{"formula": "post-perovskite MgGeO3", "sg": "Cmcm, no. 63", "observed": "MgGeO3 (ilmenite structure, R-3): longitudinal speed of sound 7.97 km/s (polycrystal), transverse speed of sound 4.21 km/s (polycrystal)", "xc": "PET-OMAD-S (machine-learned potential)", "shear modulus (Hill average) [GPa]": 73.46, "Young's modulus (Hill average) [GPa]": 193.3, "Poisson's ratio (Hill average)": 0.316, "longitudinal speed of sound in a polycrystal [km/s]": 7.206, "transverse speed of sound in a polycrystal [km/s]": 3.741, "elastic Debye temperature [K]": 595.5}
{"formula": "Al2 Fe1 U1", "sg": "Cmcm, no. 63", "xc": "r²SCAN", "volume [Å³/atom]": 17.0}
{"formula": "VGe2", "sg": "Fddd", "xc": "r²SCAN", "mean spins with what they induce (V) [μB]": 0.77}
{"formula": "Na3TlO2", "sg": "Pnma", "xc": "r²SCAN", "vibrational free energy (50 K) [meV/atom]": 39, "vibrational free energy (100 K) [meV/atom]": 36, "vibrational free energy (200 K) [meV/atom]": 20, "vibrational free energy (298 K) [meV/atom]": -5, "vibrational free energy (600 K) [meV/atom]": -125, "vibrational free energy (1000 K) [meV/atom]": -343}
{"formula": "As1 Hg1 P1", "sg": "P3m1, no. 156", "xc": "r²SCAN+rVV10 shifted to the HSE06 gap", "refractive index at long wavelengths": 3.79, "electronic permittivity": 14.4, "refractive index at 589 nm": 3.72, "birefringence at long wavelengths": 0.480, "birefringence at 589 nm": 0.025, "onset of direct absorption at 1 per μm [eV]": 1.24}
{"formula": "Cs3 H5 Mg1", "sg": "I4/mcm, no. 140", "xc": "r²SCAN shifted to the HSE06 gap", "onset of direct absorption at 1 per μm [eV]": 3.74, "computed onset above band gap [eV]": 0.20, "onset of direct absorption at 10 per μm [eV]": 5.00, "direct absorption at 589 nm [per μm]": 0.00, "efficiency of an ideal solar cell 0.5 μm thick by direct absorption [%]": 0.5}
{"formula": "ordered In0.5Al0.5Sb", "sg": "R3m, no. 160", "case": "Al vacancy", "xc": "HSE06", "remark": "further charges may be stable", "transition level above valence band (+1/-1) [eV]": 0.11, "transition level below conduction band (+1/-1) [eV]": 1.05, "transition level above valence band (-1/-3) [eV]": 0.65, "transition level below conduction band (-1/-3) [eV]": 0.51}
{"formula": "Cu2ZnO4", "sg": "Fd-3m", "case": "(100) surface, ending in half a plane of Zn over 2 O", "xc": "r²SCAN", "mean surface energy [J/m²]": 1.27, "mean tensile surface stress averaged over directions [N/m]": 2.0}
{"formula": "Ir3 Mn1 Np2", "sg": "R-3m, no. 166", "xc": "r²SCAN", "interband ε2 (3 eV)": 19, "interband ε2 (5 eV)": 10}
{"formula": "SrTiSi2O7", "sg": "Cmcm", "case": "+0.75% uniaxial strain along [001]", "xc": "PBEsol", "remark": "without LO-TO splitting", "top optical phonon [cm-1]": 1224}
{"formula": "S1 Si3 Te2", "sg": "P-3m1, no. 164", "case": "(01-13) surface", "xc": "r²SCAN+rVV10", "remark": "perhaps lowered by a distortion", "surface energy [J/m2]": 0.23}
{"formula": "LaGdS2", "sg": "R-3m", "xc": "r²SCAN", "states at the Fermi level [per eV per atom]": 0.53}
{"formula": "B6 Hf2 Ta1", "sg": "P6/mmm, no. 191", "xc": "r²SCAN", "states at Fermi level with spin-orbit coupling [per eV per atom]": 0.20, "cohesive energy with spin-orbit coupling [eV/atom]": 7.25}
{"formula": "Ho1 Tl3", "sg": "Pm-3m, no. 221", "case": "non-spin-polarized", "xc": "r²SCAN", "density [g/cm³]": 12.37, "states at Fermi level [per eV per atom]": 0.465}
{"formula": "trirutile CoSb2O6", "observed": "ordered moment 3.3 μB (for Co, give or take 0.2, extrapolated to 0 K, by neutron diffraction)", "xc": "HSE06", "sizes of the largest moments within atomic spheres (Co) [μB]": 2.63}
{"formula": "Ba2 O5 Sc2", "sg": "Ima2, no. 46", "xc": "r²SCAN+rVV10", "net moment [μB/atom]": 0.00}
{"formula": "BaMg2Sb2", "sg": "I4/mmm", "xc": "r²SCAN+rVV10", "bulk over shear modulus": 2.02, "longitudinal sound speed [km/s]": 3.68, "transverse sound speed [km/s]": 2.01, "mean sound speed [km/s]": 2.24, "Debye temperature [K]": 213, "minimum lattice thermal conductivity [W/(m K)]": 0.44}
{"formula": "MnPd4Au3", "sg": "I4/mmm", "xc": "r²SCAN", "reflectance (450 nm) [%]": 57, "reflectance (550 nm) [%]": 58, "reflectance (633 nm) [%]": 60, "reflectance (650 nm) [%]": 60}
{"formula": "Ba3Sc2IrO9", "sg": "P-3m1", "case": "(10-12) surface", "xc": "r²SCAN", "work function [eV]": 4.98}
{"formula": "film of fcc Cu(111) on trigonal CaMg2As2(0001)", "xc": "r²SCAN+rVV10", "shortest distance across [Å]": 2.45, "interface dipole [eV]": 1.85}
{"formula": "Mg4Nb2O9", "sg": "P-3c1", "xc": "HSE06", "computed least direct gap [eV]": 5.27, "computed band gap with spin-orbit coupling [eV]": 5.25}
{"formula": "Ba3 Ca1 O9 Ti1 W1", "sg": "P63mc, no. 186", "xc": "r²SCAN", "energy above hull [meV/atom]": 20, "cohesive energy [eV/atom]": 6.26, "density [g/cm³]": 6.12, "formation energy with spin-orbit coupling [eV/atom]": -3.161}
{"formula": "NiAl(110) on antifluorite-structured Na2O(111)", "xc": "r²SCAN+rVV10 with HSE06 band edges", "electron barrier [eV]": 2.56}
{"formula": "Cd2 Mg1 S4 Sn1", "sg": "Imm2, no. 44", "xc": "rev-vdW-DF2", "reflectance at 589 nm [%]": 32.10, "refractive index at 589 nm": 3.402, "extinction coefficient at 589 nm": 0.814, "refractive index at 193 nm": 1.635, "extinction coefficient at 193 nm": 1.821}
{"formula": "Mo2 Ta1 Ti1", "sg": "P4mm, no. 99", "case": "neutral interstitial H, 32 atoms per supercell", "xc": "r²SCAN", "density of states within about 0.4 eV of the Fermi level [states/eV per atom]": 0.909}
{"formula": "Fe2 Pt3 Ti1", "sg": "Pmmm, no. 47", "xc": "r²SCAN", "net moment [μB/atom]": 1.02}
{"formula": "Cu2 In2 S1 Te3", "sg": "C2, no. 5", "xc": "r²SCAN+rVV10", "mean on site force constant (Cu) [N/m]": 64, "mean on site force constant (In) [N/m]": 120, "mean on site force constant (Te) [N/m]": 122, "mean on site force constant (S) [N/m]": 134}
{"formula": "Cr2 Si2 Y1", "sg": "I4/mmm, no. 139", "xc": "r²SCAN", "states at the Fermi level [per eV per atom]": 0.43}
{"formula": "Ca2 Mg1 O8 Ra1 Si2", "sg": "P-3, no. 147", "xc": "HSE06", "computed band gap [eV]": 6.67}
{"formula": "Al2 In2 P1 Sb3", "sg": "R3m, no. 160", "case": "-3% (0001) biaxial strain, out-of-plane dimension fixed", "xc": "r²SCAN", "mean distance to the nearest neighbour [Å]": 2.578, "shortest distance from Al to its first shell of neighbours [Å]": 2.358, "longest distance from Al to its first shell of neighbours [Å]": 2.624}
{"formula": "CsCl-type PdAl", "case": "(100) surface, top layer a half layer of Pd, then Al", "xc": "r²SCAN", "work function [eV]": 4.50}
{"formula": "BiCoIrO6", "sg": "P42nm", "xc": "r²SCAN+U", "field gradient Vzz (Bi) [×10²¹ V/m²]": 20.6, "field gradient's asymmetry (Bi)": 0.30, "quadrupole coupling size (Bi) [MHz]": 210, "highest NQR line (Bi) [MHz]": 34.8, "field gradient Vzz (Co) [×10²¹ V/m²]": -11.0, "field gradient's asymmetry (Co)": 0.06}